First-principles data

We ran r²SCAN+U on Ca2LaFe3O8 in Pmc2_1, #26 and found that its spacing between the uppermost valence band and the next one of like spin is 0.00 eV. When LiGe2N3 in Cmc2_1, #36 is calculated with HSE06, the calculated smallest direct band-gap energy Eg,dir is 4.38 eV and the calculated band-gap energy (incl. SOC) is 4.38 eV. Experiment gives it a band gap of 3.9 eV (powder, diffuse reflectance) and a band gap of 4.16 eV. We ran PET-OMat-S (machine-learned potential) on Ge2BiSbTe5 in Cm (remark: without LO-TO splitting) and found that its highest phonon wavenumber at q = 0 (without LO–TO splitting) is 166 cm^-1. We ran AM05 on VW3 in Immm, #71 (ε_biax = -0.8% in the (010) plane) and found that its density of states within about 0.2 eV of the Fermi energy is 0.399 states/eV per atom and its ⟨vF⟩ is 7.064 10⁵ m/s. We ran rVV10 on SnBr2 in C2/m (at 2 GPa) and found that its lowest zone-center optical phonon frequency (negative if imaginary) is 34.50 cm^-1. When LaScIn2O6 in R-3, #148 (+0.8% uniaxial strain parallel to [11-20]) is calculated with r2SCAN, the strain energy per atom is 0.547 meV/atom and the uniaxial tensile stress (negative in compression) is 1.450 GPa. We ran r2SCAN on LuScGa4S8 in C2/m, #12 and found that its lowest zone-center optical phonon frequency (negative if imaginary) is 46.14 cm^-1. When ML SnSe2 on a Co(10-10) electrode is calculated with r²SCAN+rVV10 with HSE06 band edges (remark: the sheet didn't stay whole; this method failed a lab check: a barrier's change between two contacts, against spectra), the n-type Schottky barrier height is 0.427 eV and the p-type Schottky barrier height is 1.008 eV. When Cu2ZnZrSe4 in I-4, #82 is calculated with PET-OMAD-S (machine-learned potential), the polycrystalline shear modulus in the Voigt-Reuss-Hill approximation is 14.97 GPa, the VRH Young's modulus is 41.79 GPa, the C11 is 79.42 GPa, the C12 is 60.25 GPa, the C13 is 60.05 GPa and the C33 is 82.87 GPa. We ran PBEsol on In2Se in P-3m1 (on the lattice of In2Te) and found that its lowest zone-center optical phonon frequency (negative if imaginary) is 66.09 cm^-1. When La3Y4S8 in C2/m, #12 is calculated with r2SCAN, the 400–700 nm absorption cross section per volume of a sphere in water in the small-particle limit is 22 μm²/μm³ and the 700–1350 nm absorption cross section per volume of a sphere in water in the small-particle limit is 30 μm²/μm³. We ran r²SCAN+SOC on Nb2Rh3Zn in P4/mmm (remark: doubtful: it includes the strain energy of another functional's geometry) and found that its formation enthalpy is -0.5 eV/atom. When C8H7N5O2 in P-1, #2 is calculated with r²SCAN+rVV10, the elastic tensor component C24 is 5.7 GPa, the elastic tensor component C25 is -1.4 GPa, the elastic tensor component C26 is 0.0 GPa, the elastic tensor component C34 is 11.6 GPa, the elastic tensor component C35 is -1.9 GPa and the elastic tensor component C36 is -0.9 GPa. We ran r²SCAN+rVV10 on the cubic TiW(111) [bcc (111)]/cubic Li3Sb(111) interface and found that its minimum distance across the interface d_min is 2.58 Å and its interfacial dipole shift is 1.34 eV. We ran r²SCAN+rVV10 on the (102) surface of BaMgBiF in P4/nmm (ending in MgF over Bi, from the bulk band edges) and found that its valence band maximum below the vacuum level is 3.7 eV. When Ag2PbO2 in C2/c, #15 (ε_biax = -2.4% in the (010) plane) is calculated with PBEsol, the lowest zone-center optical phonon frequency (negative if imaginary) is 33.71 cm^-1, the ε∞ (isotropic average) is 8.335 and the directionally averaged long-wavelength refractive index is 2.887. When BaTiO3 in C2/m, #12 is calculated with r2SCAN, the energy above the hull (EAH) is 118 meV/atom, the energy of cohesion is 6.34 eV/atom and the mass per unit volume is 4.71 g/cm^3. Measurements on BaTiO3 (P4mm) find a density of 6012 kg/m³. We ran HSE06+D3 on (SF3)(BF4) in I23, #197 and found that its calculated band gap Eg is 7.9 eV. When Ba2HfMoO6 in I4/mmm, #139 is calculated with r²SCAN+U, the energy above the hull (EAH) is 7 meV/atom, the mass per unit volume is 7.59 g/cm^3 and the ΔEf with SOC is -3.183 eV/atom. When Sr2VO4Cl in Pbcm is calculated with r2SCAN, the energy above the hull (EAH) is 0.0 meV/atom, the energy of cohesion is 5.74 eV/atom and the mass per unit volume is 3.83 g/cm^3. We ran r²SCAN+rVV10 on the cubic Ag(110)/orthorhombic SrZrO3(010) interface, coincidence cell 4 and found that its minimum distance across the interface d_min is 2.30 Å and its interfacial dipole shift is 0.953 eV. We ran r²SCAN+rVV10 on GeAs2Se5 in P2_1/c, #14 and found that its formation enthalpy is -0.2 eV/atom. When WCu5 in Amm2, #38 (ε_biax = -4.5% in the (100) plane) is calculated with PBEsol, the density of states within about 0.2 eV of the Fermi energy is 0.516 states/eV per atom, the strain energy per atom is 67.83 meV/atom and the average in-plane stress (σxx + σyy)/2 (tensile > 0) is -21.76 GPa. When NaAgO in I4/mmm, #139 is calculated with r2SCAN, the oxygen electric field gradient (Vzz) is -7.85 ×10²¹ V/m², the EFG asymmetry (O) is 0.02, the size of the O NMR quadrupolar coupling CQ is 4.86 MHz and the highest NQR transition frequency for O is 1.46 MHz. When CaPtP in Pmc2_1, #26 is calculated with HSE06, intrinsic part, bands filled at 300 K, the σSH (HSE06) is -2 ħ/e S/cm and the HSE06 spin Hall conductivity with spin polarization parallel to the spin current is 10 ħ/e S/cm. When GaSBr in Pca2_1, #29 is calculated with HSE06+D3, the atomic volume is 25 A^3/atom. When Cs3SO4H in P-43m (on the lattice of Cs3SO4F) is calculated with SevenNet-l3i5 (machine-learned potential), the bulk modulus B is 23 GPa. When MnPt9Cu2 in P4/mmm, #123 is calculated with r2SCAN, the formation enthalpy is -0.3 eV/atom. We ran r2SCAN on a Sr dopant on a Hf site neighboring a C dopant on an O site in monoclinic HfO2 in P2_1/c, #14 and found that its (2-/1-) CTL above the VBM is 2.87 eV, its (3-/2-) CTL above the VBM is 3.08 eV and its (4-/3-) CTL above the VBM is 3.47 eV. We ran r2SCAN on Nb5Mo4Rh in P4/mmm, #123 and found that its real part ε1 of the complex permittivity for 633 nm light is -9.3 and its ε2 at 633 nm is 27. When the ErPd3Zn2 (10-14) surface in P6_3/mmc, #194 is calculated with r2SCAN, the E_surf is 1.3 J m⁻². We ran r²SCAN+U+rVV10 on Ni(PF6)2 in P-1, #2 and found that its electron effective mass m* along a direction tilted 19° from the reciprocal axis b* is 7.1 m0 and its effective mass mn* for electrons 7° away from the a axis is 16 m0.